DFT results

When TlInF2 (thallium indium fluoride) (No. 38) is calculated with PET-MAD-S 1.6 (machine-learned potential), the cell volume per atom is 21.0 A^3/atom.
We ran DFT-PBEsol on Y2Mn3RuSi4 (C222) (remark: doubtful: it relaxed to a cell whose proportions differ from the given one's by over 8%) and found that its cell volume per atom is 15.5 A^3/atom.
We ran r²SCAN+rVV10 on NaVO2(IO3)2·H2O (P21) and found that its cell volume per atom is 12.8 A^3/atom. Experimentally, it has a volume of 13.60 Å³/atom (293 K, diffraction).
We ran DFT-r2SCAN on γ-TiAl (P4/mmm) and found that its cell volume per atom is 16.1 A^3/atom.
When Yb3BiRu4O14 (ytterbium bismuth ruthenium oxide) (No. 166) is calculated with DFT-r2SCAN, the cell volume per atom is 11.9 A^3/atom.
When Cd3Mg2Se5 (cadmium magnesium selenide) (No. 44) is calculated with DFT-r2SCAN, the cell volume per atom is 27.8 A^3/atom.
When C16H12N6O6 (No. 14) is calculated with r²SCAN+rVV10, the cell volume per atom is 9.5 A^3/atom.
We ran vdW-DF-cx on NdCI (No. 12) and found that its cell volume per atom is 26.3 A^3/atom.
We ran DFT-r2SCAN on VNi4Pt4 intermetallic (No. 1) and found that its cell volume per atom is 13.1 A^3/atom.
We ran DFT-HSE06 on Bi6O6TeBr4 (No. 139) and found that its cell volume per atom is 22.3 A^3/atom.
When AgCr4SnSe8 (F-43m) is calculated with DFT-r2SCAN, the cell volume per atom is 22.8 A^3/atom.
When Mn2PdNi3 (P2/m) is calculated with DFT-PBEsol, the cell volume per atom is 12.0 A^3/atom.
We ran DFT-HSE06 on Sc4C3 (scandium carbide) (No. 220) and found that its cell volume per atom is 13.4 A^3/atom.
When MnCo3Si4 (R3) is calculated with DFT-r2SCAN, the cell volume per atom is 10.8 A^3/atom.
We ran PET-OMat-S (machine-learned potential) on Ta2Cr3Mn intermetallic (No. 65) and found that its cell volume per atom is 14.0 A^3/atom.
We ran DFT-PBEsol on Zn2PN3 (Cmc21) (+1% uniaxial strain along [100]) and found that its cell volume per atom is 10.4 A^3/atom.
We ran PET-OMat-S (machine-learned potential) on Cs2InBiBr6 (cesium indium bismuth bromide) (No. 225) (under biaxial strain of -2% in the (001) plane) and found that its cell volume per atom is 41.8 A^3/atom.
When Be2Hg3SSe4 (No. 160) is calculated with DFT-PBEsol, the cell volume per atom is 23.1 A^3/atom.
We ran DFT-r2SCAN on MgLi2SiTe4 (No. 121) and found that its cell volume per atom is 30.4 A^3/atom.
We ran DFT-PBEsol on Ag8Al intermetallic (No. 139) and found that its cell volume per atom is 16.4 A^3/atom.
We ran r²SCAN+rVV10 on RbSrPuCl6 (P-31c) and found that its cell volume per atom is 34.5 A^3/atom.
We ran DFT-r2SCAN on LiAg3I4 (lithium silver iodide) (No. 121) and found that its cell volume per atom is 34.8 A^3/atom.
We ran r²SCAN+U on a chemically disordered alloy of Sr0.1Ca0.9Ni4O8 (No. 166) and found that its cell volume per atom is 12.0 A^3/atom.
When Al4BiSb3 (aluminum bismuth antimonide) (No. 107) is calculated with HSE06+D3(BJ), the cell volume per atom is 25.4 A^3/atom.